r2SCAN meta-GGA gives the (01-1) surface of La4Cu6MnS10 (P-1) (ending in Cu over S) a specific surface energy of 0.5 J m-2.
HSE06 hybrid DFT predicts that tetragonal AlTiSbO6 (P42nm) has a theoretical minimum direct energy gap of 3.36 eV.
B3LYP gives Ti2SnS6 (P-3m1) a theoretical band gap of 1.4 eV.
r²SCAN+U gives tetragonal CoGaRhO4 (P4122) a magnitude of e²qQ/h at the Ga site of 6.44 MHz, a highest-frequency Ga NQR line of 3.27 MHz, a Vzz at the Rh nucleus of -0.89 ×10²¹ V/m² and a Rh-site field-gradient asymmetry parameter of 0.26.
r²SCAN with HSE06 band edges gives interstitial oxygen (O_i) in monoclinic Ba2WO3F4 (Cc) (under the most favorable growth conditions for the defect) an E_f(q = 0, EF = E_VBM) of 2.27 eV, an E_f(q = -1, EF = E_VBM) of 6.39 eV and an E_f(q = -2, EF = E_VBM) of 9.45 eV.
r²SCAN with HSE06 band edges gives Zr on Y's site in tetragonal YNbO4 (I41/a) (remark: further charges may be stable) an emission FWHM at 300 K for hole capture in charge state 0 of 0.65 eV.
r²SCAN+rVV10 gives NiBi2 (Pnma) a PDOS(EF) of nickel 3d orbitals per eV per atom of Ni of 0.44, a PDOS(EF) of bismuth 6s orbitals per eV per atom of Bi of 0.033 and a PDOS(EF) of bismuth 6p orbitals per eV per atom of Bi of 0.37.
r²SCAN with HSE06 band edges predicts that interstitial lutetium (Lu_i) in thortveitite-type Lu2Si2O7 (under the most favorable growth conditions for the defect) (remark: further charges may be stable) has an E_f(q = +3, EF = E_VBM) of -7.95 eV, an E_f(q = +2, EF = E_VBM) of -3.70 eV and an E_f(q = +1, EF = E_VBM) of 1.41 eV.
r2SCAN meta-GGA predicts that elpasolite Rb2NaAlF6 (Fm-3m) has a formation energy per atom of -3.5 eV atom⁻¹.
r²SCAN+U gives tetragonal Am2TiO4 (I4/mmm) a PDOS(EF) of americium 6d orbitals per eV per atom of Am of 0.013, a PDOS(EF) of americium 5f orbitals per eV per atom of Am of 0.69, a PDOS(EF) of titanium 3d orbitals per eV per atom of Ti of 0.072 and a PDOS(EF) of oxygen 2p orbitals per eV per atom of O of 0.028.
r2SCAN meta-GGA predicts that orthorhombic Gd3ONTe2 (Pnma) has an elastic shear modulus of 30.6 GPa, a Young modulus of 79.1 GPa, a lateral contraction ratio ν of 0.29, a density of 7.47 g/cm³, a bulk modulus (K) of 63.3 GPa and a Ranganathan–Ostoja-Starzewski anisotropy index of 0.37.
r2SCAN meta-GGA predicts that orthorhombic Ag2ZnIn2S5 (C2221) has a density of 4.74 g/cm³, an energy relative to competing phases of 14 meV/atom and an atomisation energy per atom of 3.32 eV atom⁻¹.
r2SCAN meta-GGA predicts that CaAg2As2 (I4/mmm) has a ⟨V_Bader⟩(Ca) of 14.8 Å³, a ⟨V_Bader⟩(Ag) of 19.9 Å³ and a ⟨V_Bader⟩(As) of 25.5 Å³.
r2SCAN meta-GGA predicts that TaMoMn4 (F-43m) has a formation energy per atom of 0.0 eV atom⁻¹.
r2SCAN meta-GGA predicts that cubic Ba3Ir4Sn4 (I-43m) has an elastic shear modulus of 42.1 GPa, a Young modulus of 110 GPa, a lateral contraction ratio ν of 0.30, a density of 9.80 g/cm³, a bulk modulus (K) of 92.9 GPa and a Ranganathan–Ostoja-Starzewski anisotropy index of 0.00.
HSE06 hybrid DFT predicts that trigonal NaErF4 (P3) (remark: 4f levels left out) has a theoretical band gap of 9.7 eV.
r2SCAN meta-GGA predicts that monoclinic Ba2CaUO6 (P21/c) (T/K = 300) has a 50% quantile of the κL-weighted phonon frequency distribution of 48 cm⁻¹ and a 90% quantile of the κL-weighted phonon frequency distribution of 367 cm⁻¹.
r2SCAN meta-GGA predicts that orthorhombic YNiGa (Pnma) has a bulk modulus K of 99 GPa.
r2SCAN meta-GGA gives La2RuPdC (P4/mmm) a mean atomic volume of 22 Å^3/atom.
r²SCAN + spin-orbit coupling predicts that rhombohedral Zr3Fe8Ga (R3m) has a magnetic polarization J (spin only) of 1.03 T.
r²SCAN + spin-orbit coupling gives electron carriers in tetragonal Th2AlH4 (I4/mcm) (remark: The undoped crystal's own electrons and holes change the coefficient by 10 μV/K or more up to 10²¹ per cm³ at 300 K, up to 10²¹ at 600 K and up to 10²¹ at 900 K, and the second set's often at heavier doping and lower temperature too. Those values, of which some even have their sign reversed, hang on the overlap, and on giving electrons and holes the same relaxation time. r2SCAN can close a real gap. HSE06 gives these bands no gap) a peak thermoelectric power factor per relaxation time at 900 K of 0.00059 ×10¹⁰ W/(m K² s).
r2SCAN meta-GGA gives triclinic ZnGa7Al4 (P-1) a volume-normalized absorption cross section of a small nanosphere in water (400–700 nm) of 1.7 μm²/μm³ and a volume-normalized absorption cross section of a small nanosphere in water (700–1350 nm) of 0.55 μm²/μm³.
HSE06 hybrid DFT predicts that CuInSeS (I212121) has a theoretical minimum direct energy gap of 1.07 eV, a density of 5.19 g/cm³ and an energy relative to competing phases of 6 meV/atom. Experiment gives CuInSeS (alloy, I-42d) a band gap of 1.2 eV.
DFT (PBEsol) gives MgZr2Sn (P4/mmm) (remark: without LO-TO splitting) a highest phonon wavenumber at q = 0 (without LO–TO splitting) of 269 cm⁻¹.